Task: estimate the HSE03 result for a sheet of Sc2SeTe2 (two layers, turned 180°, Te over Se).
Answer: computed smallest direct gap 1.671 eV

Q: What does hybrid DFT (HSE06) give for trigonal ordered Sc0.5Al0.5N (P3m1, No. 156)?
A: The computed smallest direct gap is 4.655 eV.

Task: estimate the DFT (LDA) result for tetragonal B3N2As (I-4m2, No. 119).
Answer: computed smallest direct gap 0.979 eV

Q: What does hybrid DFT (HSE06) give for cubic IrAsSe (P213, No. 198)?
A: The computed smallest direct gap is 2.568 eV.

Task: estimate the hybrid DFT (HSE06) result for HgTe (F-43m) (at 8 GPa).
Answer: computed smallest direct gap 0.458 eV
Experiment gives HgTe (F-43m) at ambient pressure a band gap of 0.0 eV (300 K).

Q: What does HSEsol give for beta-Sn3N4(0001) surface (5.2 Å film)?
A: The computed smallest direct gap is 1.111 eV.
As measured, bulk Sn3N4 (γ, spinel, Fd-3m) has a band gap of 1.55 eV.

Task: estimate the GW (G₀W₀@PBE) result for B20 FeSi (at 8 GPa) (remark: doubtful).
Answer: computed smallest direct gap 0.191 eV
Measurements on FeSi (cubic FeSi (B20), P213) at ambient pressure find a smallest direct gap of 0.07 eV (single crystal, 7 K, spectroscopic ellipsometry).

Task: estimate the GW (G₀W₀@PBE) result for half-Heusler SnNiHf (at 4 GPa).
Answer: computed smallest direct gap 1.845 eV

Q: What does vdW-DF-cx give for YScIn2N4 (R3m)?
A: The computed smallest direct gap is 1.284 eV.

Q: What does GW (G₀W₀@PBE) give for rocksalt NaBr?
A: The computed smallest direct gap is 6.646 eV.
Measurements on NaBr (Fm-3m) find a band gap of 7.7 eV (single crystal).

Task: estimate the DFT-PBE result for rocksalt BaS (Fm-3m, No. 225) (+0.8% biaxial strain in the (001) plane).
Answer: computed smallest direct gap 2.276 eV
As measured, unstrained BaS (NaCl structure, Fm-3m) has a smallest direct gap of 3.94 eV (2 K, at X).

Q: What does hybrid DFT (HSE06) give for AlN (+2% biaxial strain in the (0001) plane)?
A: The computed smallest direct gap is 5.055 eV.
Measurements on unstrained AlN (2H, P63mc) find a band gap of 6.2 eV (300 K).

Q: What does GW (G₀W₀@PBE) give for fluorite-type SrCl2?
A: The computed smallest direct gap is 7.958 eV.
As measured, it has a band gap of 7.5 eV (Cl K and L2).

Task: estimate the hybrid DFT (HSE06) result for Ga2PAs (P3m1).
Answer: computed smallest direct gap 1.884 eV
Experiment gives GaP0.5As0.5 (alloy, F-43m) a smallest direct gap of 2.04 eV (polycrystal, 1e+17 carriers per cm³, 300 K, electroreflectance).

Task: estimate the PBE+D4 result for monoclinic Sr2SeSO2 (Cc, No. 9) (+1% biaxial strain in the (001) plane).
Answer: computed smallest direct gap 1.144 eV

Q: What does DFT-PBEsol give for Si?
A: The computed smallest direct gap is 2.520 eV.
As measured, it has a smallest direct gap of 3.48 eV.

Task: estimate the DFT (LDA) result for beta-BiI (C2/m, No. 12).
Answer: computed smallest direct gap 0.639 eV
In experiments on it, the band gap is 0.14 eV (ARPES on cleaved).

Q: What does DFT (LDA) give for trigonal AlBN2 (P3m1, No. 156) (+2.4% biaxial strain in the (10-10) plane)?
A: The computed smallest direct gap is 4.591 eV.

Task: estimate the PBE+rVV10L result for a freestanding sheet of ordered In0.5Ga0.5S.
Answer: computed smallest direct gap 2.056 eV

Task: estimate the PBE0@PBE result for B1 BaSe (-0.75% biaxial strain in the (001) plane).
Answer: computed smallest direct gap 3.633 eV
As measured, unstrained BaSe (NaCl structure, Fm-3m) has a smallest direct gap of 3.66 eV (2 K, at X).

Q: What does DFT-PBEsol give for rhombohedral GaAgNBr(11-20) surface (R3m, No. 160) (10.0 Å film)?
A: The computed smallest direct gap is 0.702 eV.

Q: What does HSE06@PBE give for orthorhombic Ta2O5 (Cmmm, No. 65) (+1.5% uniaxial strain along [001])?
A: The computed smallest direct gap is 4.368 eV.
When unstrained Ta2O5 (Amm2) is measured, the band gap is 4.0 eV (powder, diffuse reflectance).

Q: What does WC give for monoclinic PbK2GeO4 (C2, No. 5)?
A: The computed smallest direct gap is 2.985 eV.

Q: What does DFT (r2SCAN) give for tetragonal ordered InP0.75As0.25 (P-4m2, No. 115)?
A: The computed smallest direct gap is 0.815 eV.

Task: estimate the HSE06@PBE result for tetragonal Be2SrN2 (I4/mcm, No. 140).
Answer: computed smallest direct gap 3.405 eV

Task: estimate the HSE06@PBE result for monoclinic SnSSe (C2/m, No. 12).
Answer: computed smallest direct gap 1.682 eV

Q: What does rSCAN give for SnGeSSe (R3m)?
A: The computed smallest direct gap is 0.561 eV.

Task: estimate the GW (G₀W₀@PBE) result for ZnSe.
Answer: computed smallest direct gap 2.355 eV
As measured, it has a band gap of 2.58 eV (298 K, direct).

Q: What does GLLB-SC give for InP (-2.25% uniaxial strain along [001])?
A: The computed smallest direct gap is 1.378 eV.
Measurements on unstrained InP (cubic (-43m), F-43m) find a band gap of 1.35 eV.

Q: What does PBE0 give for rhombohedral ordered In0.75Al0.25N (R-3m, No. 166)?
A: The computed smallest direct gap is 2.575 eV.

Task: estimate the DFT-PBE result for NaCl-type CaSe (+2.25% uniaxial strain along [001], other dimensions held).
Answer: computed smallest direct gap 2.972 eV
Experiment gives unstrained CaSe (Fm-3m) a smallest direct gap of 4.9 eV.

Task: estimate the SCAN result for CdTe (+3% biaxial strain in the (001) plane).
Answer: computed smallest direct gap 0.820 eV
As measured, unstrained CdTe (F-43m) has a band gap of 1.5 eV (bulk).